compound; symmetry; functional; remark; average linear CTE at room temperature [10⁻⁶/K]; mode-averaged Grüneisen parameter at room temperature; constant-pressure heat capacity at room temperature [J/(mol K)]; S(298.15 K) [J/(mol K)]; measured
chalcopyrite lithium gallium telluride (LiGaTe2); -; DFT (PBEsol); -; 9.265; 0.620; 93.48; 154.04; linear thermal expansion coefficient = 9.8 10⁻⁶/K (chalcopyrite, 303 to 563 K, variable-temperature powder XRD)
Cs2HF; P4/mmm; DFT (PBEsol); -; 42.84; 1.680; 92.52; 166.32; -
rocksalt lead selenide (PbSe); Fm-3m; DFT (PBE); -; 26.16; 2.752; 52.42; 104.82; linear thermal expansion coefficient = 19.5 10⁻⁶/K (rock-salt, 300 K), Grüneisen parameter = 1.65 (NaCl type), heat capacity = 50.2 J/(mol K) (cubic, 298 K), standard entropy = 24.5 cal/(mol K) (NaCl type, 298 K)
zinc-blende GaAs; F-43m; DFT (PBEsol); -; 6.199; 0.756; 46.72; 66.08; linear thermal expansion coefficient = 5.8 10⁻⁶/K (300 K), Grüneisen parameter = 0.72 (298 K), heat capacity = 46.2 J/(mol K) (298.15 K, evaluated compilation), standard entropy = 15.34 cal/(mol K) (single crystal, 298 K)
rocksalt cesium hydride (CsH); Fm-3m; DFT (PBE); doubtful; 44.40; 1.172; 43.18; 74.44; heat capacity = 40.6 J/(mol K) (298 K)
Mg2AgRh; Fm-3m; DFT-LDA; -; 14.49; 1.904; 95.40; 127.68; -
ordered Rb0.5K0.5H; P4/mmm; DFT (PBEsol); doubtful; 38.58; 1.177; 40.34; 57.54; -
rocksalt calcium sulfide (CaS); -; DFT (PBEsol); -; 13.49; 1.464; 46.78; 55.64; linear thermal expansion coefficient = 17 10⁻⁶/K (rock salt, 298 K), heat capacity = 47.4 J/(mol K) (300 K), standard entropy = 56.7 J/(mol K) (oldhamite, 298 K)